Simulation summary

## V₇Ir₆ in R3̄m, #166
DFT-r2SCAN results
largest sphere-integrated spin magnetisation: 1.64 μ_B

## Cd6TeSe5 in Pmm2
DFT-r2SCAN results
ε_elec from r2SCAN: 6.76

## TiRuAl in Cmcm, #63
DFT-r2SCAN results
formation energy from the elements: -0.67 eV atom⁻¹

## KTi(CN₂)₂ in R3̄m, #166
DFT-r2SCAN results
formation energy from the elements: -0.53 eV atom⁻¹

## HgPbSn₄TeSSe₄ in Cmmm, #65
DFT-PBEsol results
formation energy from the elements: -0.36 eV atom⁻¹

## metallic silver in Fm3̄m, #225, substitutional ruthenium impurity (Ru_Ag), 1 in every 27 substituted
DFT-HSE06 results
remark: doubtful
near-Fermi-level density of states (DOS, window half-width ≈ 0.4 eV): 0.289 states/eV per atom

## Nb2MoO6 in P2/c
r2SCAN+U results
specific heat cv at 298 K: 0.451 kJ/(kg K)

## Mn2PdPt3 in Pmc21
DFT-r2SCAN results
formation energy from the elements: -0.56 eV atom⁻¹

## MgPt₆Sn in P4/mmm, #123
HSE03+SOC results
atomic volume: 15.6 Å3/atom

## Ba₃Zn₂In₂Ge₄ in P3̄m1, #164
DFT-r2SCAN results
absorptive part of the interband relative permittivity at 3 eV: 15
absorptive part of the interband relative permittivity at 5 eV: 6.1

## Ta₃WMo in C2/m, #12
DFT-r2SCAN results
bare intraband plasma frequency ħω_p: 6.02 eV
smallest principal Drude plasma energy ħω_p: 5.60 eV
plasmonic quality factor −ε1/ε2 at 633 nm: 0.02
fraction of incident sunlight absorbed by an opaque specimen: 36 %
luminous transmittance T_lum for a 10 nm thin film: 21 %
mean ε2 over 800–2500 nm (interband only, no Drude term): 36

## KEu(SO₄)₂·H₂O in P2₁/c, #14
DFT-r2SCAN results
on-site magnetic moment m_Eu: 6.00 μ_B

## ScIn₂AlN₄ in Cmmm, #65
HSE12s results
calculated min. direct gap: 2.369 eV

## MgZnSeS in P3m1, #156
DFT-r2SCAN results
largest component of the Pockels tensor: 1.60 pm/V
(n³r)_max: 17.8 pm/V
largest n³r divided by the dielectric constant along the field: 2.29 pm/V

## Hg2TaV2S6 in P-1
r2SCAN+rVV10 results
abs(m_spin) on V (SOC): 1.45 μ_B
net spin magnetisation including spin-orbit coupling: 3.40 μB per formula unit

## MgNi₂Fe₃Sb(PO₄)₆ in P1, #1
DFT-HSE06 results
largest magnitude of the magnetisation integrated over one Fe-centred atomic sphere: 4.05 μ_B
largest magnitude of the magnetisation integrated over one Ni-centred atomic sphere: 1.76 μ_B

## NbNiAl₂(1 0 0) surface in I4̄m2, #119, 5.7 Å thick layer
PET-OMat-S (machine-learned potential) results
surface energy per unit area: 1.80 J m⁻²

## Nb₄N₅(001) [I4/m] grown on Nb₂Se(001) [C2/m]
r2SCAN+rVV10 results
ideal work of separation (W_sep): 1.33 J m⁻²
smallest cross-interface atomic separation: 2.09 Å
contact potential difference (CPD): -0.511 eV

## Sr2CaPd4As3 in P-4m2
DFT-r2SCAN results
absorptive part of the interband relative permittivity at 3 eV: 12
absorptive part of the interband relative permittivity at 5 eV: 5.8

## Ba₃Y₄O₉ in R3, #146, biaxial ε∥ = -1.2%, (0001) plane
DFT-PBEsol results
lattice parameter along the a axis: 5.974 Å
length of lattice vector c: 25.47 Å
density: 5.768 g/cc
mean nearest-neighbor separation: 2.281 Å
minimum distance from Y to its nearest neighbors: 2.184 Å
longest Y–X distance (X = first-shell neighbor): 2.413 Å
measured: unstrained Ba3Y4O9 (R3): a = 6.11, c = 25.187 Å (293 K, X-ray and neutron powder diffraction)

## FeSc7W12O48 in P1
DFT-r2SCAN results
compression modulus: 35 GPa

## Sr₃PbTe₄(1 1 0) surface in P4/mmm, #123, 9.8 Å thick layer
DFT (LDA) results
E_vac − E_CBM: 3.27 eV

## Hf₀.₅Mn₀.₅CoGe in Pnma, #62, random solid solution
DFT-r2SCAN results
average sphere-integrated spin moment magnitude per Hf atom: 0.08 μ_B
average sphere-integrated spin moment magnitude per Mn atom: 3.76 μ_B
average sphere-integrated spin moment magnitude per Co atom: 0.83 μ_B

## ScCu2Ga3 in P6/mmm
r2SCAN+SOC results
formation energy from the elements: -0.31 eV atom⁻¹